DFT results

RbKFe2Se4 [#5] | r2SCAN+rVV10 | mean atoms-in-molecules (AIM) charge on Rb: 0.81 e | mean atoms-in-molecules (AIM) charge on K: 0.84 e | mean atoms-in-molecules (AIM) charge on Fe: 0.95 e | mean atoms-in-molecules (AIM) charge on Se: -0.89 e
LaMgTe2 [#38] | r2SCAN+rVV10 | La 5d contribution to N(EF) in states per eV per La atom: 0.23 | La 4f contribution to N(EF) in states per eV per La atom: 0.041 | Te 5s contribution to N(EF) in states per eV per Te atom: 0.001 | Te 5p contribution to N(EF) in states per eV per Te atom: 0.041
Tl2BeSnTe4 [I-42m] | r2SCAN+rVV10 | Be–Te nearest-neighbor distance: 2.52 Å | Sn–Te nearest-neighbor distance: 2.76 Å | nearest-neighbour Tl–Tl distance: 3.40 Å
tetragonal FeNi(101) on top of rhombohedral GeSb2Te4(0001) | r2SCAN+rVV10 | shortest nearest-neighbor distance across the interface: 2.58 Å
Cu2AsO4 [#141] | r2SCAN | Curie temperature (Tc): 91 K | mean-field critical temperature: 142 K | Curie–Weiss θ: 142 K | energy width of the spin-wave spectrum: 262 meV
Ti2TeS6 [C2/m] | r2SCAN and r2SCAN+rVV10 | total (electronic + ionic) dielectric constant: 85.2
Ba2LaRuO6 [#148], +0.8% [1-100] uniaxial strain | HSE06 | unit-cell edge length c: 14.67 Å | D_calc: 6.528 g/cm3 | mean NN distance: 2.153 Å | shortest bond length from O to its first coordination sphere: 1.950 Å | longest O–X distance (X = first-shell neighbor): 1.952 Å | mean lateral strain ε_lat: -0.332 %
Cs2KAs [P63/mmc] | r2SCAN+rVV10 shifted to the HSE06 gap | calculated energy difference ΔE (absorption onset minus band gap): 0.40 eV | direct absorption edge (α = 10 μm⁻¹): 1.62 eV | α_direct at λ = 589 nm: 54 per μm | ideal solar cell efficiency for a 0.5 μm thick absorber with direct absorption only: 15.9 %
rock-salt silver fluoride | HSE06+D3 | calculated minimum vertical gap between the valence and conduction bands: 3.05 eV; vs lab value: smallest direct gap = 4.63 eV (single crystal, direct transition at zone centre)
La2Ni9Si [#65] | r2SCAN | EFG Vzz (La): 7.32 ×10²¹ V/m² | quadrupole asymmetry parameter for lanthanum: 0.44 | magnitude of the La quadrupole coupling constant: 36.4 MHz | frequency of the uppermost La NQR line: 7.65 MHz | EFG Vzz (Si): 1.66 ×10²¹ V/m² | quadrupole asymmetry parameter for silicon: 0.20
Cd3PBrI2 [Pm], -1.5% uniaxial strain along [010] | r2SCAN | lattice constant a: 7.245 Å | unit-cell parameter b: 4.369 Å | unit-cell edge length c: 7.817 Å | D_calc: 4.711 g/cm3 | mean NN distance: 2.634 Å | shortest bond length from Br to its first coordination sphere: 2.792 Å
YRh3Sn2 [#191] | r2SCAN | Fermi-level density of states: 0.38 per eV per atom
BaAsSe2 [#5] | r2SCAN+rVV10 shifted to the HSE06 gap | n(589 nm) nearly ⊥ ab: 2.67 | b-axis refractive index at 589 nm: 2.92 | refractive index at 589 nm for light polarized at 3° to a: 3.97
Sr3GaAlSi2 [#44] | r2SCAN | real part of the dielectric function at 633 nm: 11 | imaginary part of the dielectric function at 633 nm: 13
LaFeSe3 [#62], ferromagnetic configuration | BEEF-vdW (remark: doubtful: it includes the strain energy of another functional's geometry) | heat of formation: -1.06 eV atom⁻¹
InNbO4 [Pnc2], +2.4% biaxial strain in the (001) plane | r2SCAN+D3(BJ) | V/N: 12.3 A^3/atom; vs lab value: unstrained InNbO4 (P2/c): volume = 11.96 Å³/atom (diffraction)
NaMgYI6 [#149] | HSE06 | calculated smallest direct gap: 3.966 eV
chromium(III) tetraphosphate (Cr2P4O13) [#14], T/K = 600 | r2SCAN+U | ω at 50% κph accumulation (100 nm grains): 70 1/cm | ω at 90% κph accumulation (100 nm grains): 344 1/cm
VS3 [#58] | HSE06 | calculated band gap: 1.23 eV
CaBi2O5 [#61] | HSE06 | calculated band gap: 1.72 eV
Ca5In2N4 [#64] | r2SCAN | elastic stiffness C11: 143 GPa | elastic stiffness C12: 38.2 GPa | elastic stiffness C13: 50.8 GPa | elastic stiffness C22: 132 GPa | elastic stiffness C23: 32.6 GPa | elastic stiffness C33: 130 GPa
barite-type cesium perchlorate | r2SCAN | effective mass of electrons: 0.56 m_0
NaLi6SbO6 [#166] | r2SCAN | density-of-states mass of conduction electrons: 0.49 m_0 | effective density of states for electrons at T = 300 K: 8.7e+18 cm⁻³ | energy offset of the second conduction band from the first: 3.15 eV | mh: 1.8 m_0 | m*_DOS,h: 2.1 m_0 | VB effective density of states at 300 K: 7.4e+19 cm⁻³
KCdBiBr6 [P312] | MS2 (remark: doubtful: it includes the strain energy of another functional's geometry) | heat of formation: -1.13 eV atom⁻¹
Zn2SnSiSb2P2 [#1] | HSE06 | calculated band gap: 1.23 eV
V8O9 [P-1] | HSE06 | heat of formation: -2.56 eV atom⁻¹
C3H4N4O2 [#14] | r2SCAN+rVV10 | per-atom electron population of the occupied N(2p) states: 3.3 | band center ε_2p − E_VBM of occupied N states: -4.29 eV
TiSn2Pt2Se10 [P3m1] | vdW-DF-cx (remark: doubtful: it includes the strain energy of another functional's geometry) | heat of formation: -0.50 eV atom⁻¹
LaCoPdSi2 [#119] | r2SCAN | heat of formation: -0.79 eV atom⁻¹
Cs2BO3 [#194] | r2SCAN | E_hull: 55 meV per atom | atomisation energy per atom: 4.66 eV atom⁻¹ | D_calc: 3.95 g/cm3
CsYbGeTe3 [#63] | r2SCAN+rVV10 | per-atom electron population of the occupied Cs(5p) states: 6.0 | occupied Cs 5p band centre relative to EF: -9.29 eV | per-atom electron population of the occupied Yb(5d) states: 1.6 | per-atom electron population of the occupied Yb(4f) states: 13.6 | occupied Yb 4f band centre relative to EF: -0.54 eV | per-atom electron population of the occupied Ge(4s) states: 1.7
C4H10CaN2O10 [C2/c] | r2SCAN+rVV10 | E_hull: 467 meV per atom | atomisation energy per atom: 4.28 eV atom⁻¹ | D_calc: 1.95 g/cm3